Computed values

compound  symmetry  case  method  remark  result  experiment
monoclinic Mg2ScPd2  C2/m, #12  uniaxial strain ε = -0.8% along [001]  PBEsol  -  D(E) averaged from about 0.2 eV below to about 0.2 eV above EF 0.483 states/eV per atom; strain energy Es 0.204 meV atom⁻¹; uniaxial tensile stress (negative in compression) -0.302 GPa  -
Co2CrGa Heusler alloy  -  j: 0.55, double counting: fixed, kelvin: 600  PBEsol+DMFT at 600 K with J = 0.55 eV and a fixed double counting, paramagnetic  -  DMFT gap in the paramagnetic phase 0.0 eV; ratio of the DMFT effective mass to the band mass 2.30; coefficient of the T-linear electronic heat capacity per formula unit in DMFT 70.6 mJ/(mol K²); largest screened local moment along one axis from paramagnetic DMFT 1.70 μ_B; highest DMFT-calculated instantaneous local moment along the quantization axis 2.45 μ_B  -
w-boron nitride  -  -  LMBJ  -  theoretical direct gap Eg,dir 9.689 eV  BN (hexagonal (layered), P63/mmc): smallest direct gap 6.42 eV (film, 300 K, photocurrent excitation spectroscopy)
tetragonal SrCdInGa2  I-4m2, #119  -  r2SCAN  -  Im ε_inter at ħω = 3 eV 18; Im ε_inter at ħω = 5 eV 4.8  -
monoclinic tungstic oxide  P2_1/c, #14  oxygen 1s core state  HSE06  -  BE relative to the VBM 526.76 eV  -
O3-NaRhO2  R-3m, #166  O_i, optimal growth conditions for forming the defect  r2SCAN with HSE06 band edges  further charges may be stable  defect formation energy ΔHD,q (q = 0, EF = EV) 2.69 eV; defect formation energy ΔHD,q (q = -1, EF = EV) 5.70 eV; defect formation energy ΔHD,q (q = -2, EF = EV) 8.94 eV  -
Ce2PuSb2N2  C2/m  -  r2SCAN  -  electron density-of-states effective mass 13 m_0; Nc at 300 K 1.2e+21 per cm³; energy separation to the next conduction band of the same spin 0.00 eV; hole effective mass mh* 2.6 m_0; effective hole mass for density of states calculations 6.7 m_0; effective density of states at the valence band edge at 300 K 4.3e+20 per cm³  -
F-43m BP(110)/F-43m CdTe(110) interface  -  -  r2SCAN+rVV10  -  work of separation per unit area 0.76 J m⁻²; closest atomic contact across the interface 2.39 Å; interfacial dipole 0.93 eV  -
orthorhombic LaCu2BiO2Se2  Cmm2, #35  lattice fixed to that of LaCu2BiO2Te2  PBEsol  -  photon energy at which the absorption coefficient reaches 10 μm⁻¹ 1.317 eV; power reflection coefficient at 589 nm 35.74 %; RI at 589 nm 3.453; 589 nm extinction coefficient 1.290; RI at 193 nm 1.734; 193 nm extinction coefficient 1.894  -
monoclinic Pt3Zn8  C2/m, #12  -  r2SCAN  -  theoretical E_gap 0.0 eV  -
ZnSnSb0.208P1.792  I-42d  random alloy  HSE06  -  theoretical E_gap 1.4 eV  -
monoclinic Sr2TaN3  C2/c, #15  T = 300 K  r2SCAN  -  50% thermal conductivity accumulation frequency at 100 nm grain size 58 cm^-1; 90% thermal conductivity accumulation frequency at 100 nm grain size 218 cm^-1  -